1. Cl1 La1 Te1 (space group P4/nmm, No. 129): r2SCAN+rVV10 frequency of the highest phonon mode 256 cm-1, highest longitudinal-optic mode frequency at the Brillouin zone centre 247 cm-1, first moment of the normalized phonon density of states 128 cm-1, Debye temperature θD from the average phonon frequency 245 K, max. phononic bandgap width 0 cm-1, ZPE 23.7 meV atom⁻¹
2. BaNiCuGa (space group R3m): r2SCAN hyperbolic spectral bandwidth Δ(ħω) 0.00 eV, average interband ε₂ between 800 and 2500 nm 17
3. Cd4 Hg2 Se5 Te1 (space group Cm, No. 8): r2SCAN volume per atom 30.1 A^3/atom
4. Hf2Ti3Fe2 (space group C2/m): r2SCAN EFG tensor eigenvalue Vzz for Hf 6.09 ×10²¹ V/m², Hf quadrupolar asymmetry parameter ηQ 0.35, magnitude of CQ(Hf) 496 MHz, highest-frequency Hf NQR line 105 MHz, EFG tensor eigenvalue Vzz for Fe 3.91 ×10²¹ V/m², Fe quadrupolar asymmetry parameter ηQ 0.11
5. InGaAs2(001) [P-4m2] [zincblende (100)] on top of ZnSiAs2(101) [I-42d]: r2SCAN+rVV10 interface separation energy 1.19 J/m², shortest distance across the interface 2.40 Å, potential step due to the interface dipole -0.144 eV
6. Mn6Fe7 (space group R-3m): r2SCAN maximum magnetic moment on an individual atom 3.80 Bohr magnetons, saturation magnetization 0.00 T, magnitude of the spin polarization at the Fermi level 0.00 %
7. K1 Mg1 Sb1 (space group P4/nmm, No. 129), hole carriers: HSE06+SOC (PF/τ)_max (300 K) 6.2 ×10¹⁰ W/(m K² s), (PF/τ)_max (600 K) 15 ×10¹⁰ W/(m K² s), (PF/τ)_max (900 K) 27 ×10¹⁰ W/(m K² s)
8. ZrGeO4 (space group I41/a): r2SCAN calculated density 6.02 g/cc, signed distance to the hull of all other phases (positive above) -15 meV atom⁻¹, atomization energy per atom 6.29 eV/atom
9. Mn5FeCo4 (space group P4/mmm): r2SCAN (remark: the magnetic order is undecided) maximum magnetic moment on an individual atom 3.22 Bohr magnetons, saturation magnetization 1.78 T, magnitude of the spin polarization at the Fermi level 65 %, energy of the lowest non-ferromagnetic order relative to the ferromagnetic state -1 meV per magnetic atom
10. Ir1 Ru4 Sc5 (space group P4/mmm, No. 123): r2SCAN average net Bader charge per Sc atom 1.51 e, average net Bader charge per Ru atom -1.47 e, average net Bader charge per Ir atom -1.65 e
11. Ba1 Hf4 O24 P6 (space group R-3, No. 148): r2SCAN EFG tensor eigenvalue Vzz for Ba -22.2 ×10²¹ V/m², Ba quadrupolar asymmetry parameter ηQ 0.00, magnitude of CQ(Ba) 127 MHz, highest-frequency Ba NQR line 63.5 MHz, EFG tensor eigenvalue Vzz for P 0.80 ×10²¹ V/m², P quadrupolar asymmetry parameter ηQ 0.83
12. Se1 Zn1 (space group R3m, No. 160): r2SCAN ε∞ 6.34, lattice contribution to the permittivity ε_latt 3.00, index of refraction 2.52, double refraction 0.011, reflectivity below the band gap 0.186, electronic polarizability volume 6.96 Å³ per formula unit; vs expt.: Se1 Zn1 (F-43m): electronic permittivity = 6.2, refractive index = 2.44 (in the infrared)